Experimental results

Experiments find that MgRh (Pm-3m, 2 atoms per cell, diffraction) has a volume of the unit cell of 29.77 Å³.

Experiments find that ErInPt (P-62m, 9 atoms per cell, diffraction) has a volume of the unit cell of 188 Å³.

Experiment gives Y2O2Bi (ThCr2Si2 type, I4/mmm, Z = 2, polycrystal, post-oxidized then vacuum annealed, powder XRD Rietveld) a volume of the unit cell of 199.1 Å³.

Experiment gives Th2Zn17 (Th2Zn17 type, R-3m, 57 atoms per cell, hexagonal axes) a volume of the unit cell of 932.1 Å³.